[lab-measured] BaPrMn2O6 (P4/mmm, Z = 1, 295 K, powder X-ray diffraction): cell volume = 118.2 Å³, or 11.82 Å³ per atom
[lab-measured] CoSi (cubic chiral B20 (FeSi type), P213, 8 atoms per cell, single crystal, 300 K, single-crystal X-ray diffraction): cell volume = 87.79 Å³, or 10.97 Å³ per atom
[lab-measured] HfB2 (C32, P6/mmm, 3 atoms per cell, Hf-rich): cell volume = 29.7 Å³, or 9.90 Å³ per atom
[lab-measured] Sr2Bi (I4/mmm, 12 atoms per cell, diffraction): cell volume = 443.8 Å³, or 36.98 Å³ per atom
[lab-measured] Cs2MnCl6 (K2PtCl6 type, Fm-3m, Z = 4, X-ray powder diffraction): cell volume = 1052 Å³, or 29.22 Å³ per atom
[lab-measured] BeH8SO8 (I-4c2, 72 atoms per cell, diffraction): cell volume = 687.6 Å³, or 9.55 Å³ per atom
[lab-measured] YbAuIn (P-62m, Z = 3): cell volume = 207.5 Å³, or 23.06 Å³ per atom
[lab-measured] V8C7 (ordered cubic vacancy superstructure, P4332, Z = 4, X-ray diffraction): cell volume = 578.8 Å³, or 9.65 Å³ per atom